Simulation summary

Compound & Space group & Case & Functional & Remark & Result & experimental value \\
\hline
VNpTlBr6 & P-31c, no. 163 & - & r²SCAN+U+rVV10 shifted to the HSE06 gap & - & E_onset (direct absorption, α = 1/μm) 4.26 eV; calculated absorption threshold measured from the band-gap energy 0.59 eV; E_onset (direct absorption, α = 10/μm) 4.82 eV; direct-transition absorption coefficient α(589 nm) 0.00 per μm; ideal solar cell efficiency for a 0.5 μm thick absorber with direct absorption only 0.2 % & - \\
hexagonal diamond Si & P63/mmc & +1% biaxial strain in the (11-20) plane & spline MEAM (force field) & without LO-TO splitting & highest optical phonon frequency at Γ 498 cm-1 & unstrained Si (4-layer polytype, P63/mmc): highest zone-centre phonon 516 cm⁻¹ (powder, Raman at room temperature) \\
SnAu2BaSeS3 & P1, no. 1 & n-type carriers & HSE06 with spin–orbit coupling & - & highest power factor normalised by the relaxation time at 300 K with a Seebeck coefficient of magnitude no less than 100 microvolts per K 2.5 ×10¹⁰ W/(m K² s); highest power factor normalised by the relaxation time at 600 K with a Seebeck coefficient of magnitude no less than 100 microvolts per K 8.1 ×10¹⁰ W/(m K² s) & - \\
BiYOSe2 & P4/nmm, no. 129 & - & r²SCAN+rVV10 & - & hole eff. mass (ab plane) 0.13 m_0; hole effective mass along the c axis 23 m_0 & - \\
Ta2SnO6 & C2/c, no. 15 & interstitial Sn (Sn_i) & r²SCAN with HSE06 band edges & further charges may be stable & ZPL (e⁻ capture at q = +3) 1.59 eV; relaxation energy E_rel (electron capture, initial charge +3) 0.44 eV; average phonon energy for electron capture in charge state +3 61 meV; lower bound on the Huang–Rhys factor S for electron capture in charge state +3 7.2; classical barrier for nonradiative electron capture in the +3 charge state 0.75 eV; free-to-bound emission peak (radiative electron capture, initial q = +3) 1.15 eV & - \\
MoVLiF6 & P-31c, no. 163 & - & r²SCAN+U & - & magnetic moment at the V site 2.27 μB; magnetic moment at the Mo site 1.81 μB; magnetic moment at the F site 0.03 μB & - \\
BiCuS & P1 & - & DFT-r2SCAN & - & volume 23.9 Å³/atom & - \\
PbCaF6 & R-3, no. 148 & - & PET-MAD-S 1.6 (machine-learned potential) & - & frequency of the lowest Γ-point optical mode (negative values denote imaginary frequencies) 83.39 cm-1 & - \\
CaIrSi3 & I4mm & (100) surface, ending in CaIrSi3 over CaIrSi3 & DFT-r2SCAN & - & change in distance of the outermost Si atoms from the slab midplane on relaxation -0.05 Å; change in distance of the outermost Ir atoms from the slab midplane on relaxation -0.08 Å; change in distance of the outermost Ca atoms from the slab midplane on relaxation -0.13 Å & - \\
C6H11AuCl2S3 & P212121 & - & HSE06+D3 & - & volume 12.6 Å³/atom & volume 12.50 Å³/atom (173 K, diffraction) \\
Pd2Mg3Sr & P6/mmm, no. 191 & - & DFT-r2SCAN & - & mean Bader effective charge Q_B of Sr 1.34 e; mean Bader effective charge Q_B of Mg 1.30 e; mean Bader effective charge Q_B of Pd -2.62 e & - \\
Y2IrInC & P4/mmm & - & DFT-r2SCAN & - & calculated energy band gap 0.00 eV & - \\
Cu4Si & I4/m, no. 87 & +1.5% uniaxial strain along [001] & PET-MAD-S 1.6 (machine-learned potential) & - & total energy per atom referenced to zero strain 0.644 meV atom⁻¹; tension-positive uniaxial stress 1.076 GPa & - \\
SrCa3Ru4O12 & Pm & - & DFT-r2SCAN & - & total magnetic moment per atom 0.40 μ_B/atom & - \\
AlFePt2 & Pmmm, no. 47 & - & DFT-r2SCAN & - & free-carrier plasma frequency 4.60 eV; RMS Fermi velocity 4.97 ×10⁵ m/s; electrical resistivity times electron MFP 13.3 ×10⁻¹⁶ Ω m²; smallest principal plasma frequency 1.93 eV; maximum plasma frequency 6.07 eV; ρλ product along the best axis 9.19 ×10⁻¹⁶ Ω m² & - \\
ZnBa2N2 & I4/mmm, no. 139 & - & DFT-HSE06 & - & calculated energy band gap 1.28 eV & - \\
MgCu5 & Cmmm & - & DFT-r2SCAN & - & first-neighbor distance r(Cu–Cu) 2.51 Å; first-neighbor distance r(Mg–Cu) 2.61 Å & - \\
Zn2CsHP2O8 & Cmce, no. 64 & valence-band holes & HSE06 with spin–orbit coupling & The holes are so heavy that they may hop rather than move in bands, which the calculation assumes & thermopower S with 1e+18 carriers/cm³ at 600 K 808 μV K⁻¹; thermopower S with 1e+19 carriers/cm³ at 600 K 610 μV K⁻¹; thermopower S with 1e+20 carriers/cm³ at 600 K 412 μV K⁻¹; thermopower S with 1e+21 carriers/cm³ at 600 K 213 μV K⁻¹ & - \\
GaZnAu2Sc4 & R-3m, no. 166 & - & DFT-r2SCAN & - & interband imaginary permittivity ε″ at 0.5 eV 25; interband imaginary permittivity ε″ at 0.75 eV 9.6; interband imaginary permittivity ε″ at 1 eV 10; interband imaginary permittivity ε″ at 1.25 eV 11; interband imaginary permittivity ε″ at 1.5 eV 9.5; interband imaginary permittivity ε″ at 2 eV 12 & - \\
ZrSc3C2Te2 & P3m1, no. 156 & - & DFT-r2SCAN & - & lightness (L*) 68; a* (CIELAB colour) 0.00; CIELAB b* (+ yellow, − blue) 4; C* (CIELAB color) 4 & - \\
ZnAg2SiTe4 & I-4, no. 82 & - & GW (G0W0@r²SCAN) & - & calculated direct band gap 1.68 eV; Z_VBM 0.77; quasiparticle weight at the conduction band minimum 0.78; calculated energy gap including spin-orbit interaction 1.51 eV; calculated minimum direct band gap with spin-orbit coupling 1.51 eV & - \\
CdCu2SiTe2Se2 & Fmm2, no. 42 & - & r²SCAN+rVV10 & - & energy separation between the two highest valence bands 0.05 eV & - \\
P2_1/c La2Si2O7(011) on Fm-3m NiSi2(110) & - & - & r²SCAN+rVV10 & this method missed its lab check & film ε_∞,zz (z along the surface normal) 3.26 & - \\
PdSi3P4 & I-42m, no. 121 & - & DFT-r2SCAN & - & E_hull 39 meV atom⁻¹; cohesive energy E_c 4.21 eV/atom; density 3.58 g/cc & - \\